First-principles data

K2Zn3O4 in C2/c was studied in r2SCAN+SOC, where its valence-band spin splitting equals 0.00 meV, its k-linear spin-splitting coefficient of the valence band equals 0.00 eV Å, its spin splitting ΔCB equals 0.00 meV and its linear spin-splitting coefficient of the conduction band equals 0.00 eV Å.
orthorhombic BaYZn₄ in Immm was studied in HISS (remark: doubtful: it relaxed to a cell whose proportions differ from the given one's by over 8%), where its average volume per atom equals 24 Å^3/atom.
Within HSE06, a beryllium-on-lithium antisite defect in tetragonal LiBeP in P4/nmm is found to have an E(0/+1) - E_VBM of 1.57 eV, an E_CBM - E(0/+1) of 0.20 eV, an E(-1/0) - E_VBM of 1.70 eV and an E_CBM - E(-1/0) of 0.07 eV.
orthorhombic RbK₃P₂O₇ in C222₁ was studied in r2SCAN, where its conduction-band effective mass equals 0.58 mₑ.
Within r2SCAN+rVV10 with HSE06 band edges, a fluorine-on-selenium substitution in monoclinic Cu₃Ga₃Te₄Se₂ in C2 (site 2a at 0 0.25 0, in the growth that favours it most) is found to have a formation energy with the Fermi level at midgap of 1.87 eV.
Within HSE06, monoclinic Na₄MgSi₂Se₆ in C2 (-2% uniaxial strain along [100]) is found to have a calculated minimum direct band gap of 3.782 eV, a strain energy per atom of 1.966 meV/atom and a uniaxial stress (+ tensile, − compressive) of -1.196 GPa. Experimentally, unstrained Na4MgSi2Se6 (C2) has a band gap of 2.85 eV (UV-vis-NIR diffuse reflectance).
CoNi15Al4 in P4/mmm was studied in r2SCAN, where its enthalpy of formation equals -0.3 eV atom⁻¹.
orthorhombic La₃Pd₄Sn₄ in Immm was studied in r2SCAN (remark: elastically unstable), where its elastic stiffness constant C11 equals 88.7 GPa, its elastic stiffness constant C12 equals 54.9 GPa, its elastic stiffness constant C13 equals 69.3 GPa, its elastic stiffness constant C22 equals 144 GPa, its elastic stiffness constant C23 equals 85.6 GPa and its elastic stiffness constant C33 equals 142 GPa.
Within HSE06+SOC, monoclinic Ba₂Bi₂S₅ in C2/m is found to have an electrical conductivity per relaxation time σ/τ of the undoped material in its most conductive direction at 600 K of 5.6e-05 ×10¹⁸ per Ω m s, an electrical conductivity per relaxation time σ/τ of the undoped material in its most conductive direction at 900 K of 0.0072 ×10¹⁸ per Ω m s, an undoped σ/τ along the second-best conducting axis at 600 K of 5.4e-05 ×10¹⁸ per Ω m s, an undoped σ/τ along the second-best conducting axis at 900 K of 0.0060 ×10¹⁸ per Ω m s, an undoped σ/τ along the least conducting axis at 600 K of 8.4e-06 ×10¹⁸ per Ω m s and an undoped σ/τ along the least conducting axis at 900 K of 0.0012 ×10¹⁸ per Ω m s.
rhombohedral In₃AlSb₂As₂ in R3m (-2.4% biaxial strain in the (0001) plane) was studied in optB86b-vdW, where its electronic density of states near the Fermi level (within about 0.2 eV) equals 0.047 states/eV per atom.
Within r2SCAN, rhombohedral BiMg₂GaO₆ in R3 is found to have an enthalpy of formation of -2.0 eV atom⁻¹.
Within r2SCAN, monoclinic K₂ScSbS₄ in P2/m is found to have a directional harmonic mean hole mass ⟨1/mh*⟩⁻¹ of 0.631 mₑ and an ω_max(Γ) of the simulation cell of 292.4 cm^-1.